Computed values

r2SCAN+rVV10 predicts that PbF4 (lead fluoride) [I4/mmm] has a G-modulus of 31.0 GPa, a Young's modulus of 77.0 GPa, a Poisson's ratio (μ) of 0.24, a density of 6.66 g/cm3, a modulus of hydrostatic compression of 34.8 GPa and an elastic anisotropy (universal index) of 9.7. In experiments on it, the density is 6.7 g/cm³.
r2SCAN+rVV10 predicts that ZnCrO4 (zinc chromium oxide) [Cmcm] has a G-modulus of 45 GPa and a Young's modulus of 115 GPa.
r2SCAN+U gives ScAl2Mo3O9 (scandium aluminum molybdenum oxide) [P-3] a G-modulus of 91 GPa and a Young's modulus of 238 GPa.
r2SCAN+rVV10 gives Ta2Mo intermetallic [I4/mmm] a G-modulus of 61 GPa and a Young's modulus of 167 GPa.
r2SCAN+rVV10 predicts that C14H8Cl2 [P-1] has a G-modulus of 5.4 GPa, a Young's modulus of 14.3 GPa, a Poisson's ratio (μ) of 0.32, a density of 1.64 g/cm3, a modulus of hydrostatic compression of 12.7 GPa and an elastic anisotropy (universal index) of 1.9.
r²SCAN gives Mn4Ga2CN [P-3m1] a G-modulus of 90.7 GPa, a Young's modulus of 218 GPa, a Poisson's ratio (μ) of 0.20, a density of 6.80 g/cm3, a modulus of hydrostatic compression of 122 GPa and an elastic anisotropy (universal index) of 0.05.
r2SCAN+rVV10 gives C12H16Cl2N2Si [P-1] a G-modulus of 6.3 GPa, a Young's modulus of 16.3 GPa, a Poisson's ratio (μ) of 0.30, a density of 1.48 g/cm3, a modulus of hydrostatic compression of 12.8 GPa and an elastic anisotropy (universal index) of 2.3.
r2SCAN+rVV10 predicts that BaIn2P2 [P21/m] has a G-modulus of 30 GPa and a Young's modulus of 73.2 GPa.
r2SCAN+rVV10 predicts that Sr2In2Bi2As [C2/m] has a G-modulus of 17.7 GPa, a Young's modulus of 45.7 GPa, a Poisson's ratio (μ) of 0.29, a density of 6.80 g/cm3, a modulus of hydrostatic compression of 36.6 GPa and an elastic anisotropy (universal index) of 1.8.
r²SCAN predicts that CaCu9Sn4 intermetallic [I4/mcm] has a G-modulus of 48.8 GPa, a Young's modulus of 127 GPa, a Poisson's ratio (μ) of 0.30, a density of 7.95 g/cm3, a modulus of hydrostatic compression of 105 GPa and an elastic anisotropy (universal index) of 0.42.
r²SCAN predicts that KLaP2S6 [P21/c] has a G-modulus of 12.9 GPa, a Young's modulus of 33.1 GPa, a Poisson's ratio (μ) of 0.28, a density of 2.89 g/cm3, a modulus of hydrostatic compression of 23.8 GPa and an elastic anisotropy (universal index) of 0.93.
r²SCAN gives chalcopyrite CuInS2 a G-modulus of 27.2 GPa, a Young's modulus of 72.7 GPa, a Poisson's ratio (μ) of 0.34, a density of 4.75 g/cm3, a modulus of hydrostatic compression of 73.6 GPa and an elastic anisotropy (universal index) of 1.1. Measurements on it find a density of 4.75 g/cm³ (chalcopyrite) and a bulk modulus of 75 GPa.
r²SCAN gives VMo [Pm-3m] a G-modulus of 65.9 GPa, a Young's modulus of 181 GPa, a Poisson's ratio (μ) of 0.37, a density of 8.54 g/cm3, a modulus of hydrostatic compression of 239 GPa and an elastic anisotropy (universal index) of 1.4.
r²SCAN gives Hf3Mn3C (hafnium manganese carbide) [Fd-3m] a G-modulus of 100 GPa and a Young's modulus of 235 GPa.
r²SCAN gives Cr3TaS8 (chromium tantalum sulfide) [R-3m] a G-modulus of 25.7 GPa, a Young's modulus of 66.1 GPa, a Poisson's ratio (μ) of 0.29, a density of 4.34 g/cm3, a modulus of hydrostatic compression of 51.2 GPa and an elastic anisotropy (universal index) of 0.18.
r²SCAN predicts that RaAl4O7 (radium aluminum oxide) [Pnma] has a G-modulus of 40 GPa and a Young's modulus of 97 GPa.
r2SCAN+rVV10 gives Sc2SbTe [R3m] a G-modulus of 39.5 GPa, a Young's modulus of 99.6 GPa, a Poisson's ratio (μ) of 0.26, a density of 5.53 g/cm3, a modulus of hydrostatic compression of 68.8 GPa and an elastic anisotropy (universal index) of 0.38.
r²SCAN gives VCoIr [P63/mmc] a G-modulus of 146 GPa and a Young's modulus of 369 GPa.
r²SCAN gives SrIn5Al intermetallic [P4/mmm] a G-modulus of 18.3 GPa, a Young's modulus of 47.9 GPa, a Poisson's ratio (μ) of 0.31, a density of 6.10 g/cm3, a modulus of hydrostatic compression of 41.9 GPa and an elastic anisotropy (universal index) of 0.05.
r2SCAN+U predicts that ScMoF6 (scandium molybdenum fluoride) [Fm-3m] has a G-modulus of 39.2 GPa, a Young's modulus of 104 GPa, a Poisson's ratio (μ) of 0.33, a density of 3.14 g/cm3, a modulus of hydrostatic compression of 101 GPa and an elastic anisotropy (universal index) of 8.8.
r2SCAN+rVV10 gives MgWO4 (magnesium tungsten oxide) [C2/c] a G-modulus of 48.2 GPa, a Young's modulus of 116 GPa, a Poisson's ratio (μ) of 0.21, a density of 6.46 g/cm3, a modulus of hydrostatic compression of 41.7 GPa and an elastic anisotropy (universal index) of 3.0. In the lab, MgWO4 (P2/c) shows a density of 6.89 g/cm³. In the lab, MgWO4 (wolframite, P2/c) shows a bulk modulus of 160 GPa (powder, high-pressure x-ray diffraction).
r²SCAN predicts that ErNi4P2 [P42/mnm] has a G-modulus of 85 GPa and a Young's modulus of 222 GPa.
r2SCAN+rVV10 predicts that Ag3AuTe2 [I4132] has a G-modulus of 13 GPa and a Young's modulus of 36 GPa.
r²SCAN predicts that PdAg4Au4 intermetallic [I4/mmm] has a G-modulus of 35 GPa and a Young's modulus of 96 GPa.